The electron affinity is 78 kJ/mol for arsenic and 195 kJ/mol for selenium.